Computed values

Ta4Pd5Pt (space group Cmmm, #65) was studied in DFT (PBEsol), where its volume per atom equals 15.6 Å³ per atom.

Within DFT (r2SCAN), KLi2VO4 (space group I-42m) is found to have a magnitude of the Li quadrupole coupling constant of 0.239 MHz, a highest zero-field quadrupole resonance frequency of the Li nuclei of 0.120 MHz, a Vzz at the V nucleus of -2.43 ×10²¹ V/m², a V quadrupolar asymmetry parameter ηQ of 0.00, a magnitude of the V quadrupole coupling constant of 3.06 MHz and a highest zero-field quadrupole resonance frequency of the V nuclei of 0.656 MHz.

Within DFT (r2SCAN), AlN (space group F-43m, #216) (remark: without LO-TO splitting) is found to have a maximum zone-center phonon frequency (no LO-TO splitting) of 664 cm^-1. Experimentally, AlN (F-43m) has a highest zone-centre phonon of 646 cm⁻¹ (film, infrared spectroscopic ellipsometry).

Within HSE06+SOC, AlSe (space group P63/mmc) is found to have a carrier concentration n = p in the undoped material at 900 K of 1.8e+15 cm^-3.

YInGa2Br6 (space group R3, #146) was studied in r2SCAN+rVV10 shifted to the HSE06 gap, where its refractive index in the long-wavelength limit equals 2.11, its ε_inf equals 4.44, its n(589 nm) equals 2.22, its birefringence in the long-wavelength limit equals 0.043, its 589 nm birefringence equals 0.052 and its Vd equals 13.

Within r2SCAN+SOC, CrPdAs (space group P-62m) is found to have a MCA constant of 0.27 MJ/m³, a magnetocrystalline anisotropy energy of 0.079 meV per magnetic atom, a μ₀H_K of 0.86 T, a hardness parameter κ of 0.74, an upper limit of the energy product of 125 kJ/m³ and a spin magnetization μ₀M of 0.79 T.

Within hybrid DFT (HSE06), the Si-Si pair (Si_Sc–Si_Sc) in bixbyite Sc2O3 (remark: the host may rearrange around Si_Sc–Si_Sc(+4); shallow levels aren't counted) is found to have a highest thermodynamically stable charge state of 4 e.

Mn2Pt5Cu (space group I4/mmm, #139) was studied in DFT (r2SCAN), where its imaginary part of the interband dielectric function at 0.5 eV equals 75, its imaginary part of the interband dielectric function at 0.75 eV equals 44, its imaginary part of the interband dielectric function at 1 eV equals 29, its imaginary part of the interband dielectric function at 1.25 eV equals 24, its imaginary part of the interband dielectric function at 1.5 eV equals 25 and its imaginary part of the interband dielectric function at 2 eV equals 28.

Sr3Fe2(SeO3)6 (space group R-3c, #167) was studied in hybrid DFT (HSE06), where its computed energy band gap equals 3.50 eV.

Within PET-MAD-S 1.6 (machine-learned potential), CsBi2F7 (space group Cmmm, #65) is found to have a formation enthalpy of -2.72 eV atom⁻¹.

Within DFT (r2SCAN), NaMgAl(SO4)3 (space group R3c, #161) is found to have an energy above the convex hull of 8 meV/atom, an atomisation energy per atom of 4.78 eV atom⁻¹ and a volumetric mass density of 2.75 g/cm³.

Ca2Rh2Bi (space group C2/c, #15) was studied in DFT (r2SCAN), where its shortest Rh–Rh bond length equals 2.57 Å, its first-neighbor distance r(Rh–Bi) equals 2.71 Å and its first-neighbor distance r(Ca–Rh) equals 3.04 Å.